Crystal & Symmetry & experiment & Functional & Result \\
\hline
MgMnRh2C & P4/mmm & - & DFT (r2SCAN) & maximum spin moment within an atomic sphere 3.05 μB \\
FrRb2PtO4 & Immm & - & DFT (r2SCAN) & maximum spin moment within an atomic sphere 0.85 μB \\
CoAsO2Cl & P2_1/m & - & r2SCAN+U & maximum spin moment within an atomic sphere 2.63 μB \\
RbCr5S8 & C2/m & - & DFT (r2SCAN) & maximum spin moment within an atomic sphere 2.73 μB \\
Ag5Cu2F12 & Cm & - & r2SCAN+U & maximum spin moment within an atomic sphere 0.80 μB \\
Mn2FeNi & P4mm & - & DFT (r2SCAN) & maximum spin moment within an atomic sphere 3.70 μB \\
ZrCrPt6 & P4/mmm & - & DFT (r2SCAN) & maximum spin moment within an atomic sphere 3.36 μB \\
Mn3Fe2Nb(PO4)6 & P1 & - & r2SCAN+U & maximum spin moment within an atomic sphere 3.45 μB \\
Cm6OsBr10 & P-1 & - & r2SCAN+rVV10 & maximum spin moment within an atomic sphere 6.82 μB \\
CuZn2F6 & P42/mnm & - & r2SCAN+U & maximum spin moment within an atomic sphere 0.82 μB; energy difference E_non-AM − EAM between the most stable non-altermagnetic and altermagnetic orders -1.4 meV per magnetic atom \\
LaCrSeO6 & P-31c & - & r2SCAN+U & maximum spin moment within an atomic sphere 2.37 μB \\
Sr2NiRhO6 & P2_1/c & - & r2SCAN+U & maximum spin moment within an atomic sphere 1.66 μB; energy difference E_non-AM − EAM between the most stable non-altermagnetic and altermagnetic orders -13 meV per magnetic atom \\
MnInF5 & C2/c & - & r2SCAN+U & maximum spin moment within an atomic sphere 4.17 μB \\
BiCrO3 & C2/c & ordered moment 2.55 μB (for Cr, by neutron diffraction) & r2SCAN+U & maximum spin moment within an atomic sphere 2.42 μB; energy difference E_non-AM − EAM between the most stable non-altermagnetic and altermagnetic orders -13 meV per magnetic atom \\
Ti6PdZn & Pm-3 & - & DFT (r2SCAN) & maximum spin moment within an atomic sphere 0.40 μB \\
Sc4In3 & R-3 & - & DFT (r2SCAN) & maximum spin moment within an atomic sphere 0.70 μB \\
Ba2MgNpS5 & Cmc2_1 & - & r2SCAN+rVV10 & maximum spin moment within an atomic sphere 2.91 μB \\
Gd2Ge2O7 & P4_12_12 & - & DFT (r2SCAN) & maximum spin moment within an atomic sphere 6.85 μB; mean spin-splitting energy over the uppermost 1 eV of the occupied bands 0.010 eV; average spin splitting within 1 eV above the conduction band minimum 0.003 eV; energy difference E_non-AM − EAM between the most stable non-altermagnetic and altermagnetic orders 0.3 meV per magnetic atom \\
MoCo2Zn & P4/mmm & - & DFT (r2SCAN) & maximum spin moment within an atomic sphere 1.56 μB \\
Sr3Ce3NpN8 & R-3m & - & DFT (r2SCAN) & maximum spin moment within an atomic sphere 1.10 μB \\
MnCuAu4 & P4/mmm & - & DFT (r2SCAN) & maximum spin moment within an atomic sphere 4.17 μB \\
CrSb(PO4)2 & P2_1/m & - & r2SCAN+U & maximum spin moment within an atomic sphere 2.41 μB \\
FeON & I4/mmm & - & DFT (r2SCAN) & maximum spin moment within an atomic sphere 3.41 μB \\
MnC6O2N6H8 & C2/m & - & r2SCAN+rVV10 & maximum spin moment within an atomic sphere 4.20 μB \\